DFT results

At the r2SCAN meta-GGA level, NbLaSi3 [No. 194] shows a net magnetic moment of 0.00 μB/atom.

At the PBEsol+SOC level, GaFeMn2N [No. 123] shows a net magnetic moment of 1.36 μB/atom.

According to HISS, the (110) facet of Ga3ZnCo4 [No. 123] (4.0 Å thick) has a net magnetic moment of 0.85 μB/atom.

According to HSE06+D3, CaCdInOHS3 [No. 156] has a net magnetic moment of 0.00 μB/atom.

According to GGA-PBEsol, MnPtCu2 [P4/mmm] (at 5 GPa) has a net magnetic moment of 1.13 μB/atom.

At the r2SCAN meta-GGA level, AlCr7VTa3 [No. 156] shows a net magnetic moment of 0.00 μB/atom.

At the WC level, Pt3Co [No. 221] shows a net magnetic moment of 0.68 μB/atom. As measured, it has a saturation moment per atom of 0.7 μB.

At the r²SCAN+U level, MnBa2Si2O7 [No. 136] shows a net magnetic moment of 0.00 μB/atom.

According to r²SCAN+U, Nb8CrCo7Sr16O48 [No. 12] has a net magnetic moment of 0.04 μB/atom.

According to r2SCAN meta-GGA, Ga2InHf [No. 123] has a net magnetic moment of 0.00 μB/atom.

According to r²SCAN+rVV10, GaAu3Ba4 [No. 25] has a net magnetic moment of 0.00 μB/atom.

According to r²SCAN+rVV10, C24H24FeN6O2Se2 [No. 2] has a net magnetic moment of 0.07 μB/atom.

According to r2SCAN meta-GGA, AlGa5Sr2Ba2O12Te [No. 5] has a net magnetic moment of 0.00 μB/atom.

At the HSE06 hybrid DFT level, Cu3AsSe3S [No. 8] shows a net magnetic moment of 0.00 μB/atom.

According to r²SCAN+rVV10, PuTl3S3 [No. 11] has a net magnetic moment of 0.71 μB/atom.

According to r²SCAN+rVV10, AlScPdTe5 [No. 10] has a net magnetic moment of 0.00 μB/atom.

At the r2SCAN meta-GGA level, IrLi4H5 [No. 87] shows a net magnetic moment of 0.00 μB/atom.

According to r²SCAN+rVV10, In3Mg2Na3 [No. 166] has a net magnetic moment of 0.00 μB/atom.

According to r²SCAN+rVV10, U2K3RbTe6 [No. 12] has a net magnetic moment of 0.33 μB/atom.

At the DFT-LDA level, TiCu [Pmma] shows a net magnetic moment of 0.11 μB/atom.

At the r2SCAN meta-GGA level, TiCrO4 [No. 65] shows a net magnetic moment of 0.33 μB/atom.

According to r2SCAN meta-GGA, PtCu2Si [No. 62] has a net magnetic moment of 0.00 μB/atom.

At the r2SCAN meta-GGA level, Bi2Pd9Mn [No. 123] shows a net magnetic moment of 0.00 μB/atom.

At the r2SCAN meta-GGA level, Na4Cu(P3O9)2·4H2O [No. 2] shows a net magnetic moment of 0.02 μB/atom.

According to PBE+D3, alpha-lithium iridate (remark: in its own antiferromagnetic order) has a net magnetic moment of 0.00 μB/atom.

According to r²SCAN+U+rVV10, ReNiF6 [No. 2] has a net magnetic moment of 0.00 μB/atom.

At the r²SCAN+U level, MoCdLi2F8 [No. 12] shows a net magnetic moment of 0.17 μB/atom.

At the r²SCAN+D3(BJ) level, VMgI4 [No. 166] (ε = +3.6% along [11-20], all other strain components zero) shows a net magnetic moment of 0.50 μB/atom.

At the r2SCAN meta-GGA level, MnAl2Si [P42nm] shows a net magnetic moment of 0.00 μB/atom.

According to GGA-PBEsol, B2 PdMn [No. 221] (ε_biax = +1% in the (110) plane) (remark: not the ground state) has a net magnetic moment of 2.19 μB/atom.

At the r2SCAN meta-GGA level, VCu [P21/m] shows a net magnetic moment of 0.00 μB/atom.

According to rev-vdW-DF2, KCs2SbF6 [No. 87] has a net magnetic moment of 0.00 μB/atom.